1. Ccce AuSn4(001) on R-3m Ba3V2O8(0001): r2SCAN+rVV10 shortest interfacial contact distance 2.21 angstrom, interfacial dipole shift 2.43 eV
2. tetragonal chromium monoboride: r²SCAN closest B–B contact distance 1.77 angstrom, closest Cr–B contact distance 2.15 angstrom
3. Tc2P3 (space group C2/m), holes: HSE06 + SOC thermopower at room temperature for a doping level of 1e+18 cm⁻³ 2 uV/K, thermopower at room temperature for a doping level of 1e+19 cm⁻³ 2 uV/K, thermopower at room temperature for a doping level of 1e+20 cm⁻³ 2 uV/K, thermopower at room temperature for a doping level of 1e+21 cm⁻³ 1 uV/K
4. CuLi2SiO4 (space group I-42m): r²SCAN net spin moment 0.0 μ_B/atom
5. chalcopyrite cadmium tin phosphide, Cd_Sn: r2SCAN+rVV10 with HSE06 band edges (0/1−) acceptor level above the valence band 0.07 eV, (0/1−) acceptor level below the conduction band 1.13 eV, (1−/2−) double acceptor level above the valence band 0.39 eV, (1−/2−) double acceptor level below the conduction band 0.81 eV
6. ZnMnSr2O2SeS (space group P3m1), 2/2 SL: HSE06 theoretical band-gap energy 2.0 eV
7. Ba6SSe5 (space group C2/m), P substituting for Se (site 2 of 3), 1 in 15: r²SCAN total magnetic moment per cell 1 μB, maximum site-projected spin moment 0.713 μB
8. Y4C7 (space group P2_1/c), V_C, at (0, 0, 0), Wyckoff 2a: r2SCAN with HSE06 band edges (3+/2+) triple donor level above the valence band 0.03 eV, (3+/2+) triple donor level below the conduction band 0.27 eV, (2+/1+) double donor level above the valence band 0.29 eV, (2+/1+) double donor level below the conduction band 0.01 eV, (1+/0) donor level above the valence band 0.30 eV, (1+/0) donor level below the conduction band 0.00 eV
9. Sc6RhGa5 (space group Cmmm): r²SCAN absorptive part of the interband relative permittivity at 3 eV 15, absorptive part of the interband relative permittivity at 5 eV 8.7
10. spinel nickel germanate, under an applied pressure of 2.5 GPa: PBEsol net spin moment 0.6 μ_B/atom
11. TiP-type zirconium monoarsenide, +3.6% [11-20]/[0001] shear strain: HSE06 theoretical band-gap energy 0.0 eV [observed: unstrained ZrAs (P63/mmc): band gap = 0 eV (metallic, no gap)]
12. Ag2AsPS4 (space group P1): r2SCAN+rVV10 elastic constant C45 -9.8 GPa, elastic constant C46 4.6 GPa, elastic constant C56 4.4 GPa
13. Al2CTe (space group I-42d), holes: r2SCAN + SOC (remark: The undoped crystal's own electrons and holes change the coefficient by 10 μV/K or more up to 10¹⁸ per cm³ at 900 K, and the second set's often at heavier doping and lower temperature too. Those values hang on the gap, and on giving electrons and holes the same relaxation time. r2SCAN usually makes a gap too narrow. HSE06 gives these bands a gap of 1.26 eV) thermopower at room temperature for a doping level of 1e+18 cm⁻³ 550 uV/K, thermopower at room temperature for a doping level of 1e+19 cm⁻³ 360 uV/K, thermopower at room temperature for a doping level of 1e+20 cm⁻³ 204 uV/K, thermopower at room temperature for a doping level of 1e+21 cm⁻³ 83 uV/K
14. Ba2Pt7In12 (space group P-6): r²SCAN per-atom electron population of the occupied Ba(5p) states 5.9, Ba 5p-band center vs. E_F (occupied states) -13.59 eV, per-atom electron population of the occupied Pt(5d) states 9.1, Pt 5d-band center vs. E_F (occupied states) -3.32 eV, per-atom electron population of the occupied In(5s) states 1.1, In 5s-band center vs. E_F (occupied states) -5.83 eV
15. Ta17Se3S4 (space group P4/nmm): r2SCAN+rVV10 V/N 18 Å3/atom
16. Mo3CsS3 (space group P6_3/m), p-type conduction: HSE06 + SOC thermopower at room temperature for a doping level of 1e+18 cm⁻³ 0 uV/K, thermopower at room temperature for a doping level of 1e+19 cm⁻³ 2 uV/K
17. rubidium ruthenate (space group Pnma): r²SCAN (remark: has imaginary modes; without LO-TO splitting) maximum zone-center phonon frequency (no LO-TO splitting) 854 cm⁻¹
18. TiGeO3 (space group R-3): r2SCAN+U+rVV10 hull distance 119 meV per atom, ρ_calc 4.05 g/cm^3
19. Zn2Au2Ni (001) (space group C2/m), 15.9 Å thick: r²SCAN work function 4.4 eV
20. IrPt2O6 (space group C2/m), at 600 kelvin: r2SCAN+rVV10 median velocity of phonons carrying heat along the worst-conducting direction 1.0 km s⁻¹, median phonon lifetime (heat-carrying modes, minimum-κ direction) 28 ps
21. Mo4SrBa3O16 (space group P1): r²SCAN hull distance 5 meV per atom, E_coh 5.92 eV atom⁻¹, ρ_calc 4.86 g/cm^3
22. CdRa3Si2O8 (space group P-3m1): r²SCAN formation energy -2.9 eV atom⁻¹
23. P-4m2 AlGaAs2(100) [zincblende (110)] on I-42d ZnSnAs2(110): r2SCAN+rVV10 (remark: not checked against measurements) barrier height for holes going from AlGaAs2 to ZnSnAs2 -0.41 eV, barrier height for electrons going from ZnSnAs2 to AlGaAs2 0.69 eV
24. CoTaSi (space group Pnma): HSE06 + SOC intrinsic electrical conductivity in the c direction divided by the relaxation time at room temperature 53 ×10¹⁸ per Ω m s, intrinsic electrical conductivity in the c direction divided by the relaxation time at 600 K 57 ×10¹⁸ per Ω m s, intrinsic electrical conductivity in the c direction divided by the relaxation time at 900 K 60 ×10¹⁸ per Ω m s